DFT results

* full-Heusler InTiNi2: r²SCAN bulk modulus 164 GPa
* PtZrGe [F-43m, no. 216]: HSE06 calculated band gap 1.57 eV
* cesium tin chloride (CsSnCl3) [R3c, no. 161]: r²SCAN+rVV10 net magnetic moment 0.00 μB per atom
* CuAl [P4/mmm, no. 123]: PBE (remark: doubtful: it includes the strain energy of another functional's geometry) energy of mixing from Cu and Al in the Fm-3m structure -154.2 meV/atom
* NiAs-type aluminum arsenide [P6_3/mmc, no. 194]: isotropic Eliashberg theory in PBEsol superconducting temperature by isotropic Eliashberg theory 0.4 K
* Be2NaAs2 [I4/mmm, no. 139]: r²SCAN+rVV10 density 3.70 g/cm³, energy above competing phases 50 meV/atom, cohesive energy 3.36 eV/atom, states at Fermi level 0.16 per eV per atom
* SrBe2WO6 [I41/a]: r²SCAN formation energy -2.74 eV per atom
* Co2BeRb2O4 [P4_2/nnm, no. 134]: r²SCAN largest atomic moment 2.33 μB, magnetisation 0.00 T, lead of parallel spins over the best other order -84 meV per magnetic atom
* lithium hafnate (Li2HfO3) [C2/c, no. 15]: r²SCAN density 6.70 g/cm³, energy above competing phases -23 meV/atom, cohesive energy 6.01 eV/atom [measured: Li2HfO3 (Cc): density = 6.54 g/cm³ (directly measured, not X-ray density)]
* Lu2C3Cl2 [I4/mmm, no. 139]: r²SCAN+D4 calculated Kane energy of the transition across the least direct gap 0.00 eV, calculated height of the onset of absorption above the band gap 0.86 eV
* Au2Ba3O6 [C2/m, no. 12]: an optimally tuned hybrid (PBE-based) tuned share of exact exchange at short range 21.6 %, spread of the Wannier function that it's tuned on 1.36 Å²
* ZB gallium arsenide: LDA volume 22.3 Å³ per atom [measured: volume = 22.59 Å³/atom (diffraction)]